Task: estimate the DFT-PBEsol result for hexagonal BaLiSb (P6_3/mmc, No. 194).
Answer: atomic volume 31 Å³/atom
Experimentally, it has a volume of 31.22 Å³/atom (293 K, diffraction).

Q: What does r²SCAN+rVV10 give for Rh3TlBi2 (P6/mmm)?
A: The atomic volume is 21 Å³/atom.

Q: What does DFT-r2SCAN give for monoclinic BiC2FO4 (C2/m, No. 12)?
A: The atomic volume is 14 Å³/atom.

Q: What does DFT-r2SCAN give for MgRhF6 (R-3)?
A: The atomic volume is 12 Å³/atom.